DFT results

[DFT (r2SCAN)] EuPt4In in F-43m: L* value = 80, CIE 1976 a* coordinate = 0.00, colour coordinate b* = -2, metric chroma C*_ab = 2
[DFT (r2SCAN)] Sc2Zn2Ga in P4/mbm: mean atoms-in-molecules (AIM) charge on Sc = 1.48 e, mean atoms-in-molecules (AIM) charge on Zn = -1.07 e, mean atoms-in-molecules (AIM) charge on Ga = -0.82 e
[r2SCAN+rVV10] Ge2Te3 in R-3: bulk modulus B = 14 GPa
[r2SCAN+U] NiGa2O4 in P4122: principal component of the electric field gradient at the nickel site = 0.056 ×10²¹ V/m², η_Q(Ni) = 0.72, Ni quadrupolar coupling constant C_Q (absolute value) = 0.220 MHz, Ni NQR frequency ν_NQR (highest line) = 0.119 MHz
[DFT (r2SCAN)] K2SiAsP in Ima2: enthalpy of formation = -0.60 eV per atom
[evGW0] hexagonal La2O3: computed bandgap energy = 6.09 eV; vs measured: band gap = 5.7 eV
[PET-OMat-S (machine-learned potential)] CaMg2Al2 in I4/mmm: softest optical mode frequency at q = 0 (negative if unstable) = 122.7 cm^-1
[DFT (r2SCAN)] CaZnO2 in Pnma: ∂E_g/∂p = -14.9 meV/GPa, computed slope of E_g versus the natural logarithm of volume = 1.58 eV, computed slope of the minimum direct gap vs. ln(V/V_0) = 0.78 eV, bulk modulus = 106 GPa
[hybrid DFT (HSE06)] CoMn3 in P4/nmm (remark: doubtful: the cell isn't fully relaxed): computed bandgap energy = 0.00 eV
[DFT (r2SCAN)] Hf6FeBi2 in P-62m: distance between the nearest hafnium and iron atoms = 2.59 Å, distance between the nearest hafnium and bismuth atoms = 3.03 Å
[r2SCAN+U] crednerite CuMnO2: principal component of the electric field gradient at the copper site = -8.41 ×10²¹ V/m², η_Q(Cu) = 0.21, Cu quadrupolar coupling constant C_Q (absolute value) = 44.7 MHz, Cu NQR frequency ν_NQR (highest line) = 22.5 MHz, principal component of the electric field gradient at the manganese site = 2.45 ×10²¹ V/m², η_Q(Mn) = 0.28; vs measured: field gradient asymmetry = 0.2 (for Cu, at 80 K, by nuclear magnetic and quadrupole resonance, on a powder), NQR frequency = 27.2 MHz (for Cu, for ⁶³Cu, at 80 K, by nuclear quadrupole resonance, on a powder)
[DFT (r2SCAN)] B-V2O5 in C2/c, (001)-oriented surface, O termination above O: outward displacement of the outermost O atoms relative to the slab centre = 0.13 Å
[r2SCAN+rVV10] NaB3O5 in P2_1/c: enthalpy of formation = -2.58 eV per atom; vs measured: formation enthalpy = -2299.1 kJ/mol (monoclinic, 298 K)
[DFT (PBEsol)] BaMgPt2Al in I-4m2: enthalpy of formation = -0.79 eV per atom
[r2SCAN+rVV10] PuNBr in P4/nmm: conduction-band density-of-states effective mass = 2.5 mₑ, N_c at 300 K = 1e+20 cm^-3, ΔE to next CB (same spin) = 0.01 eV, energy separation to the opposite-spin conduction band minimum = 1.21 eV, effective mass of holes = 5.0 mₑ, density-of-states mass m_d* for holes = 3.8 mₑ
[r2SCAN+rVV10] a-Al27.7Zr10.2O62 (remark: a learned potential made the glass): ε_∞ = 3.42, static dielectric constant ε_0 = 13.0
[r2SCAN+rVV10] monolayer MoSSe (Se side down) on PdTe2: rigid work of separation = 0.290 J/m^2, vertical distance between the monolayer and the surface = 3.49 Å, contact work function = 4.80 eV, E_vac(with sheet) − E_vac(without sheet) = 0.660 eV
[r2SCAN+rVV10] BaUI6 in Cc: principal component of the electric field gradient at the barium site = 4.42 ×10²¹ V/m², η_Q(Ba) = 0.90, Ba quadrupolar coupling constant C_Q (absolute value) = 25.2 MHz, Ba NQR frequency ν_NQR (highest line) = 14.2 MHz
[DFT (r2SCAN)] BaCaPt2Ga4 in Amm2: ρ × λ (worst axis) = 21.9 ×10⁻¹⁶ Ω m²
[PET-OMat-S (machine-learned potential)] FeRuNi2Au4 in P4mm, 1 + 1 superlattice: stiffness matrix element C44 = 39.72 GPa, Poisson's ratio (Hill) = 0.385, longitudinal sound speed in the polycrystalline material = 3.748 km s⁻¹, aggregate shear-wave velocity V_S = 1.620 km s⁻¹, Θ_D (elastic) = 221.4 K
[r2SCAN+rVV10] NdPdScTe3 in P2_1/m: interband contribution to ε_2 at 0.5 eV = 3.3, interband contribution to ε_2 at 0.75 eV = 3.8, interband contribution to ε_2 at 1 eV = 4.8, interband contribution to ε_2 at 1.25 eV = 5.5, interband contribution to ε_2 at 1.5 eV = 7.3, interband contribution to ε_2 at 2 eV = 15
[hybrid DFT (HSE06)] Cu2InAlS4 in I-4, Cu vacancy, site 2c at 0 0.5 0.25: (0/-1) thermodynamic transition level above the valence band edge = 0.14 eV, (0/-1) thermodynamic transition level below the conduction band edge = 1.92 eV
[r2SCAN + SOC] AgPt2S4 in P2/m, holes (remark: The undoped crystal's own electrons and holes change the coefficient by 10 μV/K or more up to 10¹⁸ per cm³ at 600 K and up to 10¹⁹ at 900 K, and the second set's often at heavier doping and lower temperature too. Those values, of which some even have their sign reversed, hang on the gap, and on giving electrons and holes the same relaxation time. r2SCAN usually makes a gap too narrow. HSE06 gives these bands a gap of 1.12 eV): largest ratio of power factor to scattering time at 300 K = 5.0 ×10¹⁰ W/(m K² s), largest ratio of power factor to scattering time at 600 K = 12 ×10¹⁰ W/(m K² s), largest ratio of power factor to scattering time at 900 K = 17 ×10¹⁰ W/(m K² s)
[r2SCAN shifted to the HSE06 gap] BaPuF5 in P4/mmm: n_⊥c (λ = 589 nm) = 1.62, n_c(589 nm) = 1.58
[DFT (r2SCAN)] ZrFeRhIn in F-43m: V/N = 16.7 Å³ per atom
[r2SCAN + SOC] TaRuAs in F-43m (remark: The undoped crystal's own electrons and holes change the coefficient by 10 μV/K or more up to 10¹⁹ per cm³ at 900 K, and the second set's often at heavier doping and lower temperature too. Those values hang on the gap, and on giving electrons and holes the same relaxation time. r2SCAN usually makes a gap too narrow. HSE06 gives these bands a gap of 1.32 eV): relaxation-time-normalized electrical conductivity of the undoped crystal at 600 K = 0.0029 ×10¹⁸ per Ω m s, relaxation-time-normalized electrical conductivity of the undoped crystal at 900 K = 0.091 ×10¹⁸ per Ω m s
[DFT (r2SCAN)] CaNi2Ge2 in I4/mmm: number of electrons in occupied 3d states per Ni atom = 8.9, Ni 3d-band center vs. E_F (occupied states) = -2.11 eV, number of electrons in occupied 4s states per Ge atom = 1.5, Ge 4s-band center vs. E_F (occupied states) = -9.13 eV, number of electrons in occupied 4p states per Ge atom = 3.3, Ge 4p-band center vs. E_F (occupied states) = -3.35 eV
[DFT (r2SCAN)] YRhZn in Cmcm: C44 = 41.1 GPa, C55 = 58.9 GPa, C66 = 41.8 GPa
[r2SCAN, with independent particles] HfPt15In2Sn2 in P4/mmm: extinction coefficient k of the film at 193 nm = 1.92, index of refraction of the film at 193 nm = 1.83, film thickness required to reach an optical density of 3 at 193 nm = 56 nm
[r2SCAN+rVV10] C15H13BrN2O in P2_1: number of electrons in occupied 2p states per N atom = 3.8, centre of gravity of the occupied N 2p states with respect to the top of the valence band = -4.26 eV, number of electrons in occupied 4p states per Br atom = 5.0, centre of gravity of the occupied Br 4p states with respect to the top of the valence band = -2.28 eV
[DFT (r2SCAN)] Ba4Sm2Cu2O9 in P-4n2: electron effective mass m* = 3.30 mₑ
[PET-OMAD-S (machine-learned potential)] BaSc4Ga5 in P4/mmm: stiffness matrix element C44 = 54.99 GPa, Poisson's ratio (Hill) = 0.318